DFT results

plumbous bromide (PbBr₂) [Fm-3m], temperature: 300 by PET-OMAD, anharmonic (SCPH), at 300 K (on a structure that the potential relaxed and DFT didn't) → volume at 300 K from SCPH with a machine-learned potential 33.04 A^3/atom, MLP-based SCPH phonon entropy Sph at 300 K 160.2 J/(mol K) [expt.: PbBr2 (Pnma): volume 30.32 Å³/atom (diffraction); PbBr2 (orthorhombic, Pnma): standard entropy 161.5 J/(mol K) (298 K)]
CuNaTe [P4/nmm], temperature: 300 by PET-MAD, anharmonic (SCPH), at 300 K, on a structure that the potential relaxed and DFT didn't → volume at 300 K from SCPH with a machine-learned potential 23.05 A^3/atom, MLP-based SCPH phonon entropy Sph at 300 K 129.6 J/(mol K) [expt.: volume 22.73 Å³/atom (diffraction)]
thallium antimony ditelluride (TlSbTe₂) [R-3m], temperature: 300 by PET-OMat, anharmonic (SCPH), at 300 K, on a structure that the potential relaxed and DFT didn't → volume at 300 K from SCPH with a machine-learned potential 35.84 A^3/atom, MLP-based SCPH phonon entropy Sph at 300 K 222.8 J/(mol K) [expt.: volume 32.93 Å³/atom (diffraction)]
LaLiPo₂ [R-3m], temperature: 300 by PET-MAD, anharmonic (SCPH), at 300 K, on a structure that the potential relaxed and DFT didn't → volume at 300 K from SCPH with a machine-learned potential 34.10 A^3/atom, MLP-based SCPH phonon entropy Sph at 300 K 190.4 J/(mol K)
Hf3PdPt2Sn3 [P3m1], temperature: 300 by PET-OMAD, anharmonic (SCPH), at 300 K, on a structure that the potential relaxed and DFT didn't → volume at 300 K from SCPH with a machine-learned potential 20.98 A^3/atom, MLP-based SCPH phonon entropy Sph at 300 K 339.3 J/(mol K)
CuNaSe [P4/nmm], temperature: 300 by PET-MAD, anharmonic (SCPH), at 300 K, on a structure that the potential relaxed and DFT didn't → volume at 300 K from SCPH with a machine-learned potential 19.18 A^3/atom, MLP-based SCPH phonon entropy Sph at 300 K 118.5 J/(mol K) [expt.: volume 19.11 Å³/atom (diffraction)]
MgZrF6 [Fm-3m], temperature: 300 by PET-MAD, anharmonic (SCPH), at 300 K, on a structure that the potential relaxed and DFT didn't → volume at 300 K from SCPH with a machine-learned potential 15.87 A^3/atom, MLP-based SCPH phonon entropy Sph at 300 K 200.0 J/(mol K)
Li2SnO3 [C2/m], temperature: 300 by PET-MAD, anharmonic (SCPH), at 300 K, on a structure that the potential relaxed and DFT didn't → volume at 300 K from SCPH with a machine-learned potential 10.14 A^3/atom, MLP-based SCPH phonon entropy Sph at 300 K 105.0 J/(mol K)
Mo₂CuLi₃O₈ [R-3m], temperature: 300 by PET-MAD, anharmonic (SCPH), at 300 K (on a structure that the potential relaxed and DFT didn't) → volume at 300 K from SCPH with a machine-learned potential 11.01 A^3/atom, MLP-based SCPH phonon entropy Sph at 300 K 283 J/(mol K)
Zr₃Cu₄Ba₂S₁₀ [C2/m], temperature: 300 by PET-OMAD, anharmonic (SCPH), at 300 K (on a structure that the potential relaxed and DFT didn't) → volume at 300 K from SCPH with a machine-learned potential 21.88 A^3/atom, MLP-based SCPH phonon entropy Sph at 300 K 619 J/(mol K)
BeSrPH [P4/nmm], temperature: 300 by PET-OMat, anharmonic (SCPH), at 300 K, on a structure that the potential relaxed and DFT didn't → volume at 300 K from SCPH with a machine-learned potential 16.41 A^3/atom, MLP-based SCPH phonon entropy Sph at 300 K 80.0 J/(mol K)
WZnN₂ [P6₃mc], temperature: 300 by PET-MAD, anharmonic (SCPH), at 300 K, on a structure that the potential relaxed and DFT didn't → volume at 300 K from SCPH with a machine-learned potential 10.56 A^3/atom, MLP-based SCPH phonon entropy Sph at 300 K 73.2 J/(mol K)
Sr2Y2P3H [R-3m], temperature: 300 by PET-OMat, anharmonic (SCPH), at 300 K, on a structure that the potential relaxed and DFT didn't → volume at 300 K from SCPH with a machine-learned potential 24.90 A^3/atom, MLP-based SCPH phonon entropy Sph at 300 K 240.0 J/(mol K)
CuCaCl₃ [C2/m], temperature: 300 by PET-OMAD, anharmonic (SCPH), at 300 K (on a structure that the potential relaxed and DFT didn't) → volume at 300 K from SCPH with a machine-learned potential 23.75 A^3/atom, MLP-based SCPH phonon entropy Sph at 300 K 188.5 J/(mol K)
Rh₃H₈ [Pm-3m], temperature: 300 by PET-MAD, anharmonic (SCPH), at 300 K, on a structure that the potential relaxed and DFT didn't → volume at 300 K from SCPH with a machine-learned potential 6.86 A^3/atom, MLP-based SCPH phonon entropy Sph at 300 K 120 J/(mol K)
BiNaCs₂ [P6₃/mmc], temperature: 300 by PET-OMAD, anharmonic (SCPH), at 300 K (on a structure that the potential relaxed and DFT didn't) → volume at 300 K from SCPH with a machine-learned potential 47.59 A^3/atom, MLP-based SCPH phonon entropy Sph at 300 K 229.2 J/(mol K)